Computed values

Within r²SCAN, Al4ZrC4 [P-3m1] is found to have a magnetic moment of 0.00 μB/atom.
Sc2SiTe5 [P4/mmm] was studied in r2SCAN+rVV10, where its average volume per atom equals 27.5 Å3/atom.
Within PBEsol, Ir4YGe6 [I-42m] is found to have a B_0 of 169 GPa.
Ir3P3I5Cl [P31m] was studied in vdW-DF2, where its heat of formation equals -0.43 eV/atom.
GaCrTa [Imma] was studied in r²SCAN, where its DOS(E_F) (with SOC) equals 0.60 per eV per atom.
In experiments on Cd2B2O5 (P-1), the volume is 11.68 Å³/atom (293 K, diffraction). Within HSE06, Cd2B2O5 [P-1] is found to have an average volume per atom of 11.8 Å3/atom.
Within DD-r2SCANH with spin-orbit coupling, MgHfO3 [R-3] is found to have a bandgap difference (lowest direct − fundamental, DD-r2SCANH) of 0.04 eV.
Within r2SCAN+rVV10, ReOBr4 [I4/m] is found to have a Re–O nearest-neighbor distance of 1.85 Å and a Re–Br nearest-neighbor distance of 2.46 Å.
AuPdSb2 [P-3m1] (under 1 GPa pressure) was studied in HSE06, where its density of states within about 0.2 eV of the Fermi energy equals 0.324 states/eV per atom and its mean magnitude of the group velocity on the Fermi surface equals 9.089 10⁵ m/s.
Within HSE06, the neutral Ti vacancy in NbTaTi2C4 [Pmmm] (32-site supercell) is found to have a density of states within about 0.4 eV of the Fermi energy of 0.187 states/eV per atom.
Within r2SCAN + SOC, Na4CuAgP2 [C2/m] is found to have a valence-band spin splitting Δ_v of 0.00 meV, an α (VB spin splitting) of 0.00 eV Å, a conduction-band spin splitting of 0.00 meV and a conduction-band spin-splitting coefficient α of 0.00 eV Å.
InNb8 [I4/mmm] was studied in r²SCAN, where its B_0 equals 164 GPa.